At the DFT (r2SCAN) level, bixbyite In2O3 shows an elastic constant C33 of 253 GPa, an elastic constant C44 of 65.2 GPa and an elastic constant C66 of 65.2 GPa.
At the DFT (PBEsol) level, Pd6MgY (P4/mmm) shows an elastic constant C33 of 184.4 GPa, an elastic constant C44 of 78.34 GPa, a Poisson's ratio (Hill average) of 0.345, a longitudinal speed of sound in a polycrystal of 4.682 km/s, a transverse speed of sound in a polycrystal of 2.278 km/s and an elastic Debye temperature of 303.6 K.
At the DFT (PBEsol) level, Co3IrNb2 (R-3m) shows an elastic constant C33 of 436.9 GPa, an elastic constant C44 of 122.9 GPa, a Poisson's ratio (Hill average) of 0.295, a longitudinal speed of sound in a polycrystal of 6.179 km/s, a transverse speed of sound in a polycrystal of 3.329 km/s and an elastic Debye temperature of 469.2 K.
At the DFT (r2SCAN) level, Al3Ni2Ru (P4/mmm) shows an elastic constant C33 of 342.4 GPa, an elastic constant C44 of 121.0 GPa, a Poisson's ratio (Hill average) of 0.257, a longitudinal speed of sound in a polycrystal of 7.024 km/s, a transverse speed of sound in a polycrystal of 4.016 km/s and an elastic Debye temperature of 575.1 K.
At the rVV10 level, Nb2WS2Se4 (P3m1) shows an elastic constant C33 of 52.84 GPa, an elastic constant C44 of 15.00 GPa and a Poisson's ratio (Hill average) of 0.241.
At the DFT (r2SCAN) level, SrAg2O2 (P-3m1) shows an elastic constant C33 of 110.5 GPa, an elastic constant C44 of 39.47 GPa, a Poisson's ratio (Hill average) of 0.354, a longitudinal speed of sound in a polycrystal of 4.407 km/s, a transverse speed of sound in a polycrystal of 2.094 km/s and an elastic Debye temperature of 278.8 K.
According to DFT (PBEsol), TaTl2KSe4 (I-42m) has an elastic constant C33 of 32.94 GPa, an elastic constant C44 of 1.93 GPa and a Poisson's ratio (Hill average) of 0.382.
At the vdW-DF-cx level, Ta4AlC3 (P63/mmc) shows an elastic constant C33 of 430 GPa, an elastic constant C44 of 149 GPa and an elastic constant C66 of 166 GPa.
According to rev-vdW-DF2, PbCrO4 (P21/c) has an elastic constant C33 of 75.6 GPa, an elastic constant C44 of 25.3 GPa and an elastic constant C66 of 17.0 GPa.
At the DFT (PBEsol) level, InNi2Zr (P6_3/mmc) shows an elastic constant C33 of 233.9 GPa, an elastic constant C44 of 53.64 GPa, a Poisson's ratio (Hill average) of 0.329, a longitudinal speed of sound in a polycrystal of 5.193 km/s, a transverse speed of sound in a polycrystal of 2.621 km/s and an elastic Debye temperature of 350.1 K.
At the revPBE level, braunite Mn7SiO12 shows an elastic constant C33 of 265 GPa, an elastic constant C44 of 71.8 GPa and an elastic constant C66 of 53.0 GPa.
At the HSE06+D3(BJ) level, Ti3HfS3Se5 (P3m1) shows an elastic constant C33 of 63.93 GPa, an elastic constant C44 of 22.14 GPa and a Poisson's ratio (Hill average) of 0.195.
At the DFT (PBEsol) level, Gd4Rb3CsSe8 (R-3m) shows an elastic constant C33 of 67.25 GPa, an elastic constant C44 of 23.37 GPa, a highest zone-centre vibration of the computed cell of 167.2 cm⁻¹, a largest spin moment on one atom of 6.939 μB, an energy of mixing from RbGdSe2 and CsGdSe2 in the R-3m structure of 3.823 meV/atom and a Poisson's ratio (Hill average) of 0.252.
At the PBE+U level, hcp CrH shows an elastic constant C33 of 132 GPa, an elastic constant C44 of 40.2 GPa and an elastic constant C66 of 51.5 GPa.
At the DFT (PBEsol) level, Hf2ScSi2 (P4/mbm) shows an elastic constant C33 of 181.2 GPa, an elastic constant C44 of 116.9 GPa, a Poisson's ratio (Hill average) of 0.232, a longitudinal speed of sound in a polycrystal of 5.384 km/s, a transverse speed of sound in a polycrystal of 3.182 km/s and an elastic Debye temperature of 402.0 K.
At the hybrid DFT (HSE06) level, Al6N5Sb (R3) shows an elastic constant C33 of 287.4 GPa, an elastic constant C44 of 71.69 GPa, a Poisson's ratio (Hill average) of 0.272, a longitudinal speed of sound in a polycrystal of 8.186 km/s, a transverse speed of sound in a polycrystal of 4.584 km/s and an elastic Debye temperature of 653.5 K.
At the DFT (r2SCAN) level, brownmillerite-type Fe2Ca2O5 shows an elastic constant C33 of 225 GPa, an elastic constant C44 of 67.4 GPa and an elastic constant C66 of 64.1 GPa.
Measurements on BaO (Fm-3m) find a C44 of 33.7 GPa (experimental value quoted from Madelung's handbook). At the DFT (PBEsol) level, rock salt BaO shows an elastic constant C33 of 136 GPa, an elastic constant C44 of 34.3 GPa and an elastic constant C66 of 34.3 GPa.
At the hybrid DFT (HSE06) level, Pd2CuSn4 (R-3m) shows an elastic constant C33 of 143.2 GPa, an elastic constant C44 of 42.77 GPa, a Poisson's ratio (Hill average) of 0.328, a longitudinal speed of sound in a polycrystal of 3.964 km/s, a transverse speed of sound in a polycrystal of 2.005 km/s and an elastic Debye temperature of 243.3 K.